PBEsol gives an In2Ca(11-20) slab (space group P63/mmc, #194) (film 9.7 angstroms in thickness) a WF of 4.0 eV.
r2SCAN+rVV10 gives RbHf2Br9 (space group P2/c) a Rb 4p electron count per atom (filled states) of 6.0, an occupied Rb 4p band centre relative to the VBM of -9.44 eV, a Hf 5d electron count per atom (filled states) of 2.5, a Br 4p electron count per atom (filled states) of 5.3 and an occupied Br 4p band centre relative to the VBM of -1.53 eV.
r²SCAN gives Heusler ScPd2In (space group Fm-3m) a Sc-3d N(EF) per eV per Sc atom of 0.66, a Pd-4d N(EF) per eV per Pd atom of 0.23, an In-5s N(EF) per eV per In atom of 0.051 and an In-5p N(EF) per eV per In atom of 0.54.
r2SCAN shifted to the HSE06 gap predicts that ordered Mg2Ge0.5Si0.5 (space group P4/mmm, #123) has a real part of the refractive index at 589 nm with the electric field perpendicular to c of 4.69 and a nc(589 nm) of 4.70.
r²SCAN predicts that a Sn15ZrS32(10-11) slab (space group R-3m, #166) has an E_surf of 0.4 J m⁻².
r²SCAN predicts that LiCs2F3 (space group C2/m, #12) has a convex hull distance ΔE_hull of 10 meV/atom, an energy of cohesion of 3.88 eV/atom and a mass per unit volume of 4.42 g/cc.
r²SCAN gives FeAsP (space group P2/m, #10) an electron density-of-states effective mass of 2.3 m0, an electron effective density of states (Nc) at 300 K of 8.9e+19 per cm³, a ΔE to next CB of 0.36 eV, a hole effective mass mp* of 1.3 m0, a density of states effective mass of holes of 1.5 m0 and a Nv at 300 K of 4.7e+19 per cm³.
PET-OMAD-S (machine-learned potential) predicts that W3RuCN3 (space group P-6m2, #187) has an atomic volume of 10 Å^3/atom.
HSE06 + spin-orbit coupling gives conduction-band electrons in BaNb2O6 (barium metaniobate) (space group Pbam, #55) a thermopower S with 1e+18 carriers/cm³ at 900 K of -747 μV K⁻¹, a thermopower S with 1e+19 carriers/cm³ at 900 K of -549 μV K⁻¹, a thermopower S with 1e+20 carriers/cm³ at 900 K of -353 μV K⁻¹ and a thermopower S with 1e+21 carriers/cm³ at 900 K of -176 μV K⁻¹.
HSE06 + spin-orbit coupling predicts that conduction-band electrons in AgBiTe2 (silver bismuth telluride) (space group R-3m, #166) has a thermopower S with 1e+18 carriers/cm³ at 300 K of -177 μV K⁻¹, a thermopower S with 1e+19 carriers/cm³ at 300 K of -282 μV K⁻¹, a thermopower S with 1e+20 carriers/cm³ at 300 K of -120 μV K⁻¹ and a thermopower S with 1e+21 carriers/cm³ at 300 K of -41 μV K⁻¹.
HSE06 with spin-orbit coupling predicts that InKSe2 (space group I4/mcm, #140) has a calculated band gap Eg of 2.6 eV. In the lab, InKSe2 (C2/c) shows an optical gap of 2.71 eV (at an unstated temperature, from a Tauc plot of absorption, on a film).
r²SCAN gives Cu2ScLa (space group P4/mmm, #123) a mean atoms-in-molecules (AIM) charge on La of 1.06 e, a mean atoms-in-molecules (AIM) charge on Sc of 1.50 e and a mean atoms-in-molecules (AIM) charge on Cu of -1.28 e.
HSE06 + spin-orbit coupling predicts that hole transport in Ag2SiSe3 (space group Cc, #9) has a thermopower S with 1e+18 carriers/cm³ at 600 K of 725 μV K⁻¹, a thermopower S with 1e+19 carriers/cm³ at 600 K of 527 μV K⁻¹, a thermopower S with 1e+20 carriers/cm³ at 600 K of 329 μV K⁻¹ and a thermopower S with 1e+21 carriers/cm³ at 600 K of 134 μV K⁻¹.
r²SCAN gives ZnCu2Y (space group Pnma, #62) an interband ε2 at 0.5 eV of 65, an interband ε2 at 0.75 eV of 46, an interband ε2 at 1 eV of 40, an interband ε2 at 1.25 eV of 27, an interband ε2 at 1.5 eV of 20 and an interband ε2 at 2 eV of 18.
r²SCAN gives Be12Ta3C10 (space group Pmm2, #25) a net magnetization of 0.0 μB per atom.
r²SCAN gives Bi2AlZr3Hf3 (space group P-62m, #189) an unscreened free-electron (Drude) plasma energy of 1.49 eV, a lowest principal unscreened plasma frequency of 0.94 eV, a first (lowest) plasmon energy of 16.68 eV, an αs (opaque sample) of 47 %, a T_vis of a 10 nm film of 23 % and a width of the hyperbolic region of 0.00 eV.
PET-MAD-S 1.6 (machine-learned potential) gives the neutral V_Zn defect (site 1 of 4) in Zn8LaCa3 (space group P3, #143) (36-atom supercell, elemental reference states) an E_form of 1.6 eV.
r²SCAN gives TlSbBr6 (space group C2/m, #12) (remark: doubtful) a conduction-band effective mass of 0.96 m0.
r2SCAN+rVV10 gives Sb7Te (space group R3m) a formation energy of 0.1 eV/atom.
r²SCAN predicts that trigonal lithium hexafluorozirconate (at T = 300 K) has an a-axis phonon thermal conductivity κph of 3.3 W/(m K), a lattice contribution to the b-axis thermal conductivity of 3.3 W/(m K) and a κ_lat (c axis) of 4.2 W/(m K).
PBEsol gives the (11-20) surface of Sc4PtCu2Al (space group R-3m) (11.5 Å film) a WF of 3.7 eV.
r²SCAN predicts that YAl3O6 (space group C2/c) has a highest longitudinal-optic (LO) polar mode frequency of 930 cm⁻¹.
r²SCAN predicts that Ag4ScLa5 (space group P4/mmm, #123) has a dip position in the reflection spectrum of 610 nm and a reflectance R(λ_dip) of 52 %.
r²SCAN gives a RuCdTe4(110) slab (space group P2/m, #10) (remark: perhaps lowered by a distortion) an E_surf of 0.2 J m⁻².
r²SCAN gives BiZnCsF6 (space group P312, #149) a lowest ω_opt(Γ) (< 0 if imaginary) of -57.53 cm⁻¹, an orientationally averaged electronic relative permittivity εr,∞ of 2.208, a zero-frequency electronic refractive index (directional average) of 1.486 and a Δn (ne − no) of -0.081.
r²SCAN gives In2Au2Pd3 (space group C2/m, #12) a N(EF) with SOC of 0.37 per eV per atom.
r2SCAN+rVV10 predicts that GaS/ZrS3 bilayer has an Eb of 14.73 meV Å⁻², an interlayer spacing of 3.402 Å and an interface dipole energy of -0.007 eV.
LDA predicts that AsCl5 (arsenic pentachloride) (space group P63/mmc, #194) has a calculated minimum vertical band gap of 0.543 eV.
MACE-MPA-0 (machine-learned potential) gives TeSe3O (space group P1) (+1% biaxial strain in the (010) plane) a lowest ω_opt(Γ) (< 0 if imaginary) of 27.42 cm⁻¹.
r²SCAN predicts that Sr3P3N7 (space group P2/c, #13) (at T = 600 K) has an a-axis lattice thermal conductivity of a single 100 nm grain of 2.2 W/(m K), an intragranular κ_lat along the b axis (grain size 100 nm) of 1.2 W/(m K) and a κL along c in a single 100 nm grain of 3.3 W/(m K).
HSE06 gives In2NiRh (space group P4/mmm, #123) a calculated band gap Eg of 0.0 eV.
r²SCAN gives Al3Cu2Sr (space group P6/mmm, #191) a shear modulus of 61 GPa and an E of 147 GPa.